Calculations on the neutral boron self-interstitial (B_i) in AlB2-type B2Y (space group P6/mmm, no. 191) (-1% biaxial strain in the (0001) plane, 36-atom supercell) with DFT (r2SCAN) yield an electronic density of states near the Fermi level (within about 0.4 eV) of 0.275 states/eV per atom. With DFT (r2SCAN), we obtain for Bi2Li (space group P4/mmm, no. 123) a lowest plasma energy ħω_p over all polarisations of 9.34 eV, a solar absorption efficiency of a flat surface of 4 %, a plasmonic quality factor −ε_1/ε_2 at 250 nm of 0.00, a reflectance at 250 nm of 6 %, a light transmittance τ_v of a layer of thickness 10 nm under daylight illumination of 37 % and a reflectance contrast between polarisations at 250 nm of 3 points. With DFT (r2SCAN), we obtain for AlBr2F (space group Cmc21, no. 36) a maximum phonon frequency ω_max at the Gamma point (no NAC) of 661 cm^-1, a position of the strongest Raman peak between 120 and 400 cm⁻¹ of 195 cm^-1, a Raman efficiency of the most intense line between 120 and 400 cm⁻¹ of 45.7 10⁻⁹ per cm and steradian, a combined scattering efficiency of all Raman peaks from 120 to 400 cm⁻¹ (longitudinal optical phonons omitted) of 85.7 10⁻⁹ per cm and steradian and an integrated intensity of the strongest Raman peak between 120 and 400 cm⁻¹ relative to the whole spectrum of 29 %. Calculations on Co3MnSc2 (space group R-3m, no. 166) with DFT (r2SCAN) yield a ρ_calc of 6.18 g/cm3, a cohesive energy of 4.52 eV/atom and an electronic DOS g(E_F) of 0.68 per eV per atom. With hybrid DFT (HSE06), we obtain for As2PtRb2 (space group Cmcm, no. 63) a calculated smallest direct band-gap energy E_g,dir of 1.21 eV. Calculations on ordered Ba0.5Sr1.5NBr (space group Pm, no. 6) with DFT-PBEsol yield a formation energy from the elements of -1.41 eV/atom. With hybrid DFT (HSE06), we obtain for AlF5Ge (space group P21, no. 4) a calculated band gap E_g of 6.18 eV. With WC, we obtain for delafossite AlCuO2 (space group R-3m, no. 166) (-3% equibiaxial strain in (0001), other strain components zero) a calculated band gap E_g of 2.05 eV. With hybrid DFT (HSE06), we obtain for Se2TlY (space group R3m, no. 160) a calculated smallest direct band-gap energy E_g,dir of 2.77 eV and a calculated band-gap energy (incl. SOC) of 1.45 eV. With DFT-PBE, we obtain for Hf2Sc (space group Fd-3m, no. 227) a ρ_calc of 9.14 g/cm3, an E_hull (compound itself excluded from the hull) of 348 meV/atom, a cohesive energy of 5.31 eV/atom and an electronic DOS g(E_F) of 2.94 per eV per atom. With DFT-PBE, we obtain for O13Sb6 (space group Cm, no. 8) a ρ_calc of 5.36 g/cm3, an E_hull (compound itself excluded from the hull) of 8 meV/atom and a cohesive energy of 4.24 eV/atom. With PET-MAD-S 1.6 (machine-learned potential), we obtain for TiNbGe (space group P3m1) (remark: doubtful: it relaxed to a cell whose proportions differ from the given one's by over 8%) a lowest zone-center optical phonon frequency (negative if imaginary) of 153.4 cm^-1. Calculations on VSbO4 (space group P-421m) with r2SCAN+U yield a ρ_calc of 5.94 g/cm3 and an E_hull (compound itself excluded from the hull) of -28 meV/atom. Measurements on VSbO4 (P42/mnm) find a density of 5980 kg/m³. With DFT-PBE, we obtain for the (001) surface of BaY4In3Sn2 (space group P4/mmm) (another cut) a surface energy γ of 0.76 J m⁻². Calculations on I6MnTc (space group P312, no. 149) with r2SCAN+U+rVV10 yield a largest site-resolved magnetic moment of 4.57 Bohr magnetons, a spontaneous magnetization of 0.00 T and an energy gain of the FM state over the most stable alternative spin configuration of -23 meV per magnetic atom. Calculations on InS2Tl (space group I4/mcm, no. 140) with HSE06+D3 yield an average volume per atom of 24.4 Å³ per atom. Experimentally, InS2Tl (P63/mmc) has a volume of 23.43 Å³/atom (diffraction). Calculations on NiO (space group R3m) with r2SCAN+U yield a spontaneous magnetization of 0.00 T and an energy gain of the FM state over the most stable alternative spin configuration of -100 meV per magnetic atom. Calculations on B2CuPS6 (space group C2, no. 5) with HSEsol yield a formation energy from the elements of -0.35 eV/atom. Calculations on B2BiFO4 (space group Cm, no. 8) with hybrid DFT (HSE06) yield a formation energy from the elements of -2.23 eV/atom. With r2SCAN+rVV10, we obtain for AlHfTe (space group P4/nmm, no. 129) a calculated band gap E_g of 0.00 eV. Calculations on NbS6V (space group P-1, no. 2) with r2SCAN+rVV10, averaged at 300 K yield an average effective mass of holes of 2.54 m0. Calculations on Co3Mn5Sb4 (space group P-43m, no. 215) with DFT (r2SCAN) yield a magnetic moment of 1.69 μB per atom. Calculations on BeLiPd (space group P4mm, no. 99) with DFT (r2SCAN) yield a modulus of rigidity (G) of 35 GPa and a modulus of elasticity in tension of 84 GPa. With SevenNet-l3i5+D3(BJ) (machine-learned potential), we obtain for a nanosheet of rhombohedral Sb2Se3 (3 monolayers) a cleavage energy E_cl of 0.45 J m⁻².